First-principles data

r²SCAN+rVV10 gives LiCuIn2S4 (space group I-4) a formation energy per atom of -0.87 eV per atom.
r²SCAN with HSE06 band edges predicts that NiGe on 3C-SiC(001) (remark: this method failed its lab check) has an n-SBH of 0.60 eV and a p-SBH of 1.62 eV.
r²SCAN+rVV10 gives a Pt3Te4 (0001)/SrCO3 (001) stack (remark: this method failed a lab check: work of separation) an interface separation energy of 0.29 J/m².
r²SCAN+D4 predicts that orthorhombic Re2O7 (space group No. 19) has a V/N of 14.2 Å3/atom. As measured, Re2O7 (P212121) has a volume of 14.38 Å³/atom (diffraction).
r2SCAN meta-GGA gives a (121)-oriented surface of tetragonal PtS (space group No. 84) (remark: on (121), C next to Pt, O to S) a r²SCAN barrier height E_b for dissociative chemisorption of gaseous CO2 of 1.133 eV, a r²SCAN barrier height ΔE‡ for dissociating adsorbed CO2 of 1.54 eV and an E_TS(CO2 dissociation, r²SCAN) of 1.13 eV.
r²SCAN+rVV10 predicts that monoclinic Tl3La2AcS6 (space group No. 12) has a CBM effective mass of 1.50 m_e.
r²SCAN with HSE06 band edges gives N_O in orthorhombic SiO2 (space group No. 20) (on the 4b lattice site at 0, 0.15, 0.25) a zero-phonon line energy E_ZPL for capture of an electron by the defect with charge 0 of 3.77 eV, a Franck–Condon relaxation energy on electron trapping by the 0 charge state of 1.33 eV, a mean phonon energy ħω for electron capture at q = 0 of 100 meV, a lower bound on the electron–phonon coupling strength (Huang–Rhys S) for electron capture at defect charge 0 of 13.3, a classical energy barrier to non-radiative electron capture by the defect in charge state 0 of 1.12 eV and a peak photon energy emitted if electron capture by the 0 charge state is radiative of 2.44 eV.
r2SCAN meta-GGA predicts that cubic Zn4P6N12S (space group No. 217) has a V/N of 11.9 Å3/atom.